Calculated properties

| compound | symmetry | system | method | remark | result | experiment |
|---|---|---|---|---|---|---|
| Y3CoAl | C2/m | - | DFT-r2SCAN | - | d(log moment)/d(log volume) 2.99; bulk modulus B 49.2 GPa | - |
| BaCoC2O6 | R-3m | FM ordering | v2-sregTM | - | electronic DOS in a window of about ±0.4 eV centered on the Fermi energy 0.265 states/eV per atom; spin polarization ratio near the Fermi energy -100 %; maximum site-projected spin moment 2.648 μB | - |
| KNaAs3 | Fmmm | - | r2SCAN+rVV10 | - | distance to the convex hull 23 meV/atom; cohesive energy 2.71 eV atom⁻¹; volumetric mass density 3.54 g/cm^3 | - |
| ferroelectric LiNbO3 | R3c | shear strain of +3.6% between the [0001] and [1-100] directions | HSE06+BSE | - | Eb (lowest direct exciton) 0.589 eV; lowest bright exciton energy 4.607 eV; 589 nm refractive index with excitonic contributions included 2.359 | unstrained LiNbO3 (R3c): refractive index 2.31 |
| Zr3Ag5 | P4/mmm | - | DFT-r2SCAN | - | ε2^inter(0.5 eV) 102; ε2^inter(0.75 eV) 70; ε2^inter(1 eV) 50; ε2^inter(1.25 eV) 39; ε2^inter(1.5 eV) 31; ε2^inter(2 eV) 22 | - |
| RbDyO2 | R-3m | absolute temperature 600 K | DFT-r2SCAN | - | κ_lat (a axis) 4.3 W/(m K); κ_lat (b axis) 4.3 W/(m K); κ_lat (c axis) 2.0 W/(m K) | - |
| Pd6Cu5In | Cmmm | - | DFT-r2SCAN | - | theoretical band gap 0.0 eV | - |
| FeAs3O9 | Cc | - | r2SCAN+U | - | G-modulus 33.5 GPa; Young's modulus (Y) 81.8 GPa; Poisson's ratio ν 0.22; volumetric mass density 3.94 g/cm^3; bulk modulus B 46.2 GPa; universal anisotropy index (5G_V/GR + KV/KR − 6) 0.45 | - |
| Sn4AsP3 | P-3 | - | r2SCAN+rVV10 | - | volumetric mass density 5.13 g/cm^3; ΔE vs. competing phases 17 meV/atom; cohesive energy 3.50 eV atom⁻¹; DOS at the Fermi level 0.07 per eV per atom | - |
| La2Au | Cmc2_1 | - | DFT-r2SCAN | - | ρλ along the worst axis 31.0 ×10⁻¹⁶ Ω m² | - |
| Cs2Ca2AsBi | P4mm | - | vdW-DF | - | electron band mass 0.18 m0 | - |
| titanium diboride (10-11) [P6/mmm]/bismuth diselenide (100) [C2/m] junction | - | - | r2SCAN+rVV10 | this method failed a lab check: work of separation | work per unit area to separate the interface into two free surfaces 2.09 J/m2 | - |
| Co2Sb3As3 | R-3 | - | r2SCAN+rVV10 | - | volumetric mass density 7.39 g/cm^3; ΔE vs. competing phases 17 meV/atom; cohesive energy 3.66 eV atom⁻¹ | - |
| PtGe | P2_13 | - | DFT (LDA) | - | electronic DOS in a window of about ±0.2 eV centered on the Fermi energy 0.327 states/eV per atom | - |
| Zr3O | R-3c | - | DFT-r2SCAN | - | V/N 18 Å³ per atom | volume 17.83 Å³/atom (diffraction) |
| Ir2PtZn8 | Cmmm | 193Ir Mössbauer effect | DFT-r2SCAN | - | Ir isomer shift δ (vs. Ir metal) 0.27 mm/s | - |